First-principles data

DFT-r2SCAN predicts that cubic LiZrRhIn in F-43m, no. 216 has a net spin moment of 0.2 μB/atom.
r2SCAN+U gives Li3Ni4F18 in P1 a largest local moment of 1.00 Bohr magnetons and a magnetization of 0.05 T.
DFT-HSE06 gives hexagonal CsYO2 in P63/mmc, no. 194 a theoretical Eg (direct) of 4.50 eV.
diffusion Monte Carlo on cohesion (with LDA's fixed nodes) gives monoclinic ordered Cs0.4Na0.2Li0.4I in C2/m, no. 12 an atomisation energy per atom calculated with diffusion QMC of 2.92 eV per atom.
r2SCAN+U predicts that RbW2I2Br5 in Fdd2 has a crystallographic density Dx of 5.29 g/cc and a formation energy with respect to competing phases of 39 meV per atom.
DFT (LDA) gives a sheet of CrI2 in Cmc21 (4 layers) (remark: doubtful) a theoretical energy gap of 0.0 eV.
DFT-r2SCAN predicts that MgZn3Ti2O8 in Cc has a theoretical energy gap of 2.2 eV.
DFT-r2SCAN gives rhombohedral lead hafnate (PbHfO3) in R3m, no. 160 a formation energy of -2.8 eV per atom.
DFT (LDA) gives monoclinic ordered MgPtGe0.5Si0.5 in P21/m, no. 11 a crystallographic density Dx of 9.34 g/cc and a total density of states (TDOS) at EF of 0.30 per eV per atom.
DFT-r2SCAN predicts that trigonal TiHfCN in P3m1, no. 156 has an elastic stiffness constant C13 of 94.88 GPa, an elastic stiffness constant C33 of 588.1 GPa, an elastic stiffness constant C44 of 103.3 GPa, a polarization-averaged intraband plasma energy of 4.319 eV, a Drude plasma frequency for light polarized in the basal plane of 3.625 eV and a Drude plasma frequency for light polarized along c of 5.448 eV.
DFT-PBE gives tetragonal GaBAs2 in P-4m2, no. 115 a volume per atom of 19 Å3/atom.
DFT-r2SCAN predicts that cubic Zr8H9 in F-43m, no. 216 has a crystallographic density Dx of 5.70 g/cc, a formation energy with respect to competing phases of 71 meV per atom, an E_coh per atom of 4.36 eV per atom and a total density of states (TDOS) at EF of 0.56 per eV per atom.
HSE06@PBE predicts that zinc-blende gallium phosphide in F-43m, no. 216 (under 2 GPa) has a theoretical energy gap of 2.2 eV. Measurements on GaP (sphalerite, F-43m) at ambient pressure find a band gap of 2.24 eV (298 K).
r2SCAN+rVV10 gives tetragonal Cs2PdI4 in I4/mmm, no. 139 a formation energy of -1.1 eV per atom.
PET-OMat-S (machine-learned potential) gives hexagonal ScAuGa in P63mc, no. 186 a frequency of the lowest Γ-point optical mode (negative values denote imaginary frequencies) of 65.95 cm-1.
r2SCAN+rVV10 gives orthorhombic K2CoO2 in Cmcm, no. 63 a crystallographic density Dx of 3.06 g/cc and an E_coh per atom of 3.80 eV per atom.
DFT-PBEsol gives Sr3NSb in Pm-3m (on the lattice of Ca3NSb) (remark: without LO-TO splitting) a highest-frequency Γ mode without LO–TO splitting of 332 cm-1.
DFT-PBEsol gives B1 strontium selenide (+1.5% uniaxial deformation along [001]) a volume per atom of 30 Å3/atom. In experiments on unstrained SrSe (Fm-3m), the volume is 30.23 Å³/atom (diffraction).
DFT-r2SCAN predicts that trigonal K8Sb2S9 in P-3m1, no. 164 has a volume per atom of 38 Å3/atom.
HSE06+D3 predicts that trigonal CuScTe2 in P3m1, no. 156 has a formation energy of -0.9 eV per atom.
rev-vdW-DF2 predicts that As substituting for Se in Se in P3121 (1 in 27) has a theoretical HOMO-LUMO energy gap ΔEHL of 0.000 eV.
rigid-ion Morse (force field) predicts that layered α-lithium aluminate has a volume per atom of 8 Å3/atom. In experiments on LiAlO2 (P41212), the volume is 10.52 Å³/atom (diffraction).
DFT-HSE06 predicts that Cs3SrTlPb3 in Cmc21 has a theoretical energy gap of 0.9 eV.
isotropic Eliashberg theory in PBEsol gives cubic DyRhBi in F-43m, no. 216 a superconducting critical temperature Tc from the isotropic Eliashberg equations of 1.4 K.